DFT results

Pd4SO3 in I-42m by GGA-PBEsol => average linear CTE at 300 K 5.331 ppm/K, heat-capacity-weighted average of the mode Grüneisen parameters at 300 K 0.939, molar heat capacity at constant pressure and 300 K 163.36 J/(mol K), entropy at 298.15 K 182.96 J/(mol K)
Mg2V2O7 in No. 12 by r²SCAN => average linear CTE at 300 K 10.31 ppm/K, heat-capacity-weighted average of the mode Grüneisen parameters at 300 K 1.459, molar heat capacity at constant pressure and 300 K 201.0 J/(mol K), entropy at 298.15 K 197.7 J/(mol K) [expt.: Mg2V2O7 (phase not stated): standard entropy = 200 J/(mol K) (298 K); Mg2V2O7 (triclinic, P-1): heat capacity = 203.47 J/(mol K) (298 K)]
tetragonal HfO2, at 2.5 GPa by GGA-PBEsol => average linear CTE at 300 K 9.316 ppm/K, linear thermal expansion coefficient perpendicular to the c axis at 300 K 8.031 ppm/K, CTE ∥ c at 300 K 11.88 ppm/K, heat-capacity-weighted average of the mode Grüneisen parameters at 300 K 2.054, molar heat capacity at constant pressure and 300 K 57.36 J/(mol K) [expt.: HfO2 (monoclinic, P21/c) at ambient pressure: linear thermal expansion coefficient = 6.5 10⁻⁶/K (273 to 673 K); HfO2 (phase not stated) at ambient pressure: linear thermal expansion coefficient = 5.9 10⁻⁶/K, linear thermal expansion coefficient = 6.5 10⁻⁶/K, heat capacity = 60.3 J/(mol K) (298 K)]
TiSn3O8 in No. 21 by r²SCAN => average linear CTE at 300 K 2.454 ppm/K, heat-capacity-weighted average of the mode Grüneisen parameters at 300 K 0.548, molar heat capacity at constant pressure and 300 K 221.8 J/(mol K), entropy at 298.15 K 211.8 J/(mol K)
rock-salt LaSe in No. 225 by GGA-PBEsol => average linear CTE at 300 K 10.73 ppm/K, heat-capacity-weighted average of the mode Grüneisen parameters at 300 K 1.683, molar heat capacity at constant pressure and 300 K 49.86 J/(mol K), entropy at 298.15 K 79.64 J/(mol K) [expt.: heat capacity = 11.757 cal/(mol K) (298 K), standard entropy = 19.4 cal/(mol K) (298 K)]
HfS2 in Fd-3m by PET-OMAD-S (machine-learned potential) => average linear CTE at 300 K 6.862 ppm/K, heat-capacity-weighted average of the mode Grüneisen parameters at 300 K 0.540, molar heat capacity at constant pressure and 300 K 68.40 J/(mol K), entropy at 298.15 K 92.28 J/(mol K)
Au in No. 225 by r²SCAN => average linear CTE at 300 K 17.95 ppm/K, heat-capacity-weighted average of the mode Grüneisen parameters at 300 K 3.568, molar heat capacity at constant pressure and 300 K 26.18 J/(mol K), entropy at 298.15 K 50.46 J/(mol K) [expt.: linear thermal expansion coefficient = 14.16 10⁻⁶/K (fcc), Grüneisen parameter = 3.03 (fcc, 298 K, from expansion, compressibility and heat capacity), heat capacity = 25.6 J/(mol K) (300 K), standard entropy = 47.4 J/(mol K) (298.15 K, evaluated compilation)]
rock-salt ScN in Fm-3m by PET-OMAD-S (machine-learned potential) => average linear CTE at 300 K 7.887 ppm/K, heat-capacity-weighted average of the mode Grüneisen parameters at 300 K 1.648, molar heat capacity at constant pressure and 300 K 37.78 J/(mol K), entropy at 298.15 K 29.48 J/(mol K) [expt.: linear thermal expansion coefficient = 8.4 10⁻⁶/K (face-centred cubic, 293 to 1343 K), heat capacity = 37.1 J/(mol K) (298.15 K), standard entropy = 29.7 J/(mol K) (cubic, 298 K)]
antifluorite Na2Se in Fm-3m by GGA-PBEsol => average linear CTE at 300 K 26.59 ppm/K, heat-capacity-weighted average of the mode Grüneisen parameters at 300 K 1.317, molar heat capacity at constant pressure and 300 K 74.13 J/(mol K), entropy at 298.15 K 111.42 J/(mol K)
CsCl-type RuSi in Pm-3m by GGA-PBEsol => average linear CTE at 300 K 7.873 ppm/K, heat-capacity-weighted average of the mode Grüneisen parameters at 300 K 2.199, molar heat capacity at constant pressure and 300 K 44.74 J/(mol K), entropy at 298.15 K 46.58 J/(mol K)
chalcopyrite MgSiP2 in No. 122 by r²SCAN => average linear CTE at 300 K 3.171 ppm/K, heat-capacity-weighted average of the mode Grüneisen parameters at 300 K 0.455, molar heat capacity at constant pressure and 300 K 82.80 J/(mol K), entropy at 298.15 K 86.80 J/(mol K)
wurtzite BP by GGA-PBEsol => average linear CTE at 300 K 2.635 ppm/K, heat-capacity-weighted average of the mode Grüneisen parameters at 300 K 0.636, molar heat capacity at constant pressure and 300 K 29.40 J/(mol K), entropy at 298.15 K 20.20 J/(mol K) [expt.: BP (F-43m): linear thermal expansion coefficient = 3.6 10⁻⁶/K (300 K), heat capacity = 31.34 J/(mol K) (300 K, handbook value); BP (zincblende, F-43m): standard entropy = 26.8 J/(mol K) (298.15 K)]
ScNi in No. 166 by PET-OMAD-S (machine-learned potential) => average linear CTE at 300 K 13.03 ppm/K, heat-capacity-weighted average of the mode Grüneisen parameters at 300 K 1.679, molar heat capacity at constant pressure and 300 K 48.12 J/(mol K), entropy at 298.15 K 68.82 J/(mol K)
Ni3AuIn8 in No. 221 by GGA-PBEsol => average linear CTE at 300 K 15.06 ppm/K, heat-capacity-weighted average of the mode Grüneisen parameters at 300 K 1.968, molar heat capacity at constant pressure and 300 K 301.3 J/(mol K), entropy at 298.15 K 492.6 J/(mol K)
Mo6SnGe in No. 200 by r²SCAN => average linear CTE at 300 K 6.523 ppm/K, heat-capacity-weighted average of the mode Grüneisen parameters at 300 K 1.898, molar heat capacity at constant pressure and 300 K 190.64 J/(mol K), entropy at 298.15 K 238.16 J/(mol K)
Mg2SnGeP4 in No. 82 by r²SCAN => average linear CTE at 300 K 4.189 ppm/K, heat-capacity-weighted average of the mode Grüneisen parameters at 300 K 0.547, molar heat capacity at constant pressure and 300 K 175.36 J/(mol K), entropy at 298.15 K 211.68 J/(mol K)
Rb2SiH6 in No. 225 by r²SCAN (remark: doubtful) => average linear CTE at 300 K 34.79 ppm/K, heat-capacity-weighted average of the mode Grüneisen parameters at 300 K 1.559, molar heat capacity at constant pressure and 300 K 109.17 J/(mol K), entropy at 298.15 K 144.72 J/(mol K)
CuAgAl2Se4 in No. 82 by GGA-PBEsol => average linear CTE at 300 K 5.572 ppm/K, heat-capacity-weighted average of the mode Grüneisen parameters at 300 K 0.669, molar heat capacity at constant pressure and 300 K 185.12 J/(mol K), entropy at 298.15 K 285.28 J/(mol K)
AlB2-type MgB2 in P6/mmm by LDA => average linear CTE at 300 K 7.828 ppm/K, heat-capacity-weighted average of the mode Grüneisen parameters at 300 K 1.271, molar heat capacity at constant pressure and 300 K 48.45 J/(mol K), entropy at 298.15 K 32.85 J/(mol K) [expt.: linear thermal expansion coefficient = 8.1 10⁻⁶/K, heat capacity = 11.43 cal/(mol K) (293 K), standard entropy = 8.6 cal/(mol K) (298 K)]
Sr3MgO in No. 221 by GGA-PBEsol (remark: doubtful) => average linear CTE at 300 K 23.56 ppm/K, heat-capacity-weighted average of the mode Grüneisen parameters at 300 K 1.721, molar heat capacity at constant pressure and 300 K 127.05 J/(mol K)
K7NaSe4 in No. 215 by PET-OMAD-S (machine-learned potential) => average linear CTE at 300 K 33.80 ppm/K, heat-capacity-weighted average of the mode Grüneisen parameters at 300 K 1.611, molar heat capacity at constant pressure and 300 K 307.2 J/(mol K), entropy at 298.15 K 534.5 J/(mol K)
GaP in No. 136 by r²SCAN => average linear CTE at 300 K 4.643 ppm/K, heat-capacity-weighted average of the mode Grüneisen parameters at 300 K 0.658, molar heat capacity at constant pressure and 300 K 43.78 J/(mol K), entropy at 298.15 K 52.40 J/(mol K) [expt.: GaP (F-43m): Grüneisen parameter = 0.76 (high-temperature value, thermal expansion), heat capacity = 44.4 J/(mol K) (298 K), standard entropy = 12.5 cal/(mol K) (298 K); GaP (cubic, F-43m): linear thermal expansion coefficient = 5.3 10⁻⁶/K]
rock-salt ZnO in No. 225 by GGA-PBEsol => average linear CTE at 300 K 13.81 ppm/K, heat-capacity-weighted average of the mode Grüneisen parameters at 300 K 2.121, molar heat capacity at constant pressure and 300 K 44.24 J/(mol K), entropy at 298.15 K 48.28 J/(mol K) [expt.: ZnO (Fm-3m): linear thermal expansion coefficient = 15.9 10⁻⁶/K (nanostructure, 298 K, X-ray powder diffraction); ZnO (P63mc): Grüneisen parameter = 0.81; ZnO (zincite, P63mc): heat capacity = 40.25 J/(mol K) (298 K), standard entropy = 43.64 J/(mol K) (298 K)]
B2 YCu by GGA-PBEsol => average linear CTE at 300 K 12.97 ppm/K, heat-capacity-weighted average of the mode Grüneisen parameters at 300 K 1.490, molar heat capacity at constant pressure and 300 K 50.38 J/(mol K), entropy at 298.15 K 86.08 J/(mol K)
MgCuSn in No. 216 by GGA-PBEsol => average linear CTE at 300 K 15.36 ppm/K, heat-capacity-weighted average of the mode Grüneisen parameters at 300 K 1.644, molar heat capacity at constant pressure and 300 K 73.23 J/(mol K), entropy at 298.15 K 103.38 J/(mol K)
Ga3BP4 in No. 8 by GGA-PBEsol => average linear CTE at 300 K 4.274 ppm/K, heat-capacity-weighted average of the mode Grüneisen parameters at 300 K 0.637, molar heat capacity at constant pressure and 300 K 165.68 J/(mol K), entropy at 298.15 K 183.04 J/(mol K)
BaTaO3 in No. 221 by PET-OMAD-S (machine-learned potential) => average linear CTE at 300 K 5.571 ppm/K, heat-capacity-weighted average of the mode Grüneisen parameters at 300 K 1.284, molar heat capacity at constant pressure and 300 K 102.65 J/(mol K), entropy at 298.15 K 116.15 J/(mol K)
MgTe in No. 160 by r²SCAN => average linear CTE at 300 K 5.920 ppm/K, heat-capacity-weighted average of the mode Grüneisen parameters at 300 K 0.582, molar heat capacity at constant pressure and 300 K 47.06 J/(mol K), entropy at 298.15 K 74.86 J/(mol K) [expt.: MgTe (phase not stated): standard entropy = 74.5 J/(mol K) (298 K)]
SrCdSn2O6 in No. 146 by PET-OMAD-S (machine-learned potential) => average linear CTE at 300 K 7.559 ppm/K, heat-capacity-weighted average of the mode Grüneisen parameters at 300 K 1.110, molar heat capacity at constant pressure and 300 K 203.4 J/(mol K), entropy at 298.15 K 225.9 J/(mol K)
B1 NaH by PET-OMAD-S (machine-learned potential) (remark: doubtful) => average linear CTE at 300 K 45.95 ppm/K, heat-capacity-weighted average of the mode Grüneisen parameters at 300 K 1.450, molar heat capacity at constant pressure and 300 K 36.70 J/(mol K), entropy at 298.15 K 39.28 J/(mol K) [expt.: linear thermal expansion coefficient = 64 10⁻⁶/K (300 to 673 K), heat capacity = 36.4 J/(mol K) (298.15 K, evaluated compilation), standard entropy = 40 J/(mol K) (cubic, 298 K)]
Hf3InN4 in No. 221 by PET-OMAD-S (machine-learned potential) => average linear CTE at 300 K 7.172 ppm/K, heat-capacity-weighted average of the mode Grüneisen parameters at 300 K 1.730, molar heat capacity at constant pressure and 300 K 163.44 J/(mol K), entropy at 298.15 K 183.20 J/(mol K)
BaSrSi4 in No. 20 by PET-OMAD-S (machine-learned potential) => average linear CTE at 300 K 10.10 ppm/K, heat-capacity-weighted average of the mode Grüneisen parameters at 300 K 1.062, molar heat capacity at constant pressure and 300 K 137.46 J/(mol K), entropy at 298.15 K 186.06 J/(mol K)